Calculated properties

With r²SCAN+rVV10, we obtain for HgSn2Bi2 (I4/mmm) a volume of 34.9 Å³/atom.
With HSE06 hybrid DFT, we obtain for Nb$_{10}$CoRh (C2/m, no. 12) (under biaxial strain of -1.5% in the (100) plane) a volume of 16.5 Å³/atom.
Calculations on Ba$_2$IrCuGa$_6$ (R$\bar{3}$m, no. 166) with r2SCAN meta-GGA yield a volume of 22.1 Å³/atom.
With TM, we obtain for In$_2$Bi (P6$_3$/mmc, no. 194) a volume of 27.3 Å³/atom.
Calculations on Ru$_2$As$_2$TeSe (P$\bar{1}$, no. 2) (at p = 6 GPa) with DFT (PBEsol) yield a volume of 17.9 Å³/atom.
With r2SCAN meta-GGA, we obtain for Sc$_{12}$Cr$_5$C$_{15}$ (P$\bar{6}$2m, no. 189) a volume of 12.9 Å³/atom.
Calculations on WAlSe2S2 (Cmmm) with HISS yield a volume of 20.4 Å³/atom.
Calculations on PdNi2Tl (P4/mmm) with r2SCAN meta-GGA yield a volume of 14.4 Å³/atom.
With SG4, we obtain for In3GaSbAs3 (Amm2) a volume of 28.2 Å³/atom.
With r²SCAN+U, we obtain for FePO$_4$·H$_2$O (C2/c, no. 15) a volume of 9.8 Å³/atom.
With SevenNet-l3i5 (machine-learned potential), we obtain for HfMn$_3$Ga$_8$ (P3m1, no. 156) (at p = 3 GPa) a volume of 15.9 Å³/atom.
In the lab, HgC4N2H14Cl4 (P21/c) shows a volume of 10.93 Å³/atom (293 K, diffraction). Calculations on HgC$_4$N$_2$H$_{14}$Cl$_4$ (P2$_1$/c, no. 14) with r²SCAN+D4 yield a volume of 10.9 Å³/atom.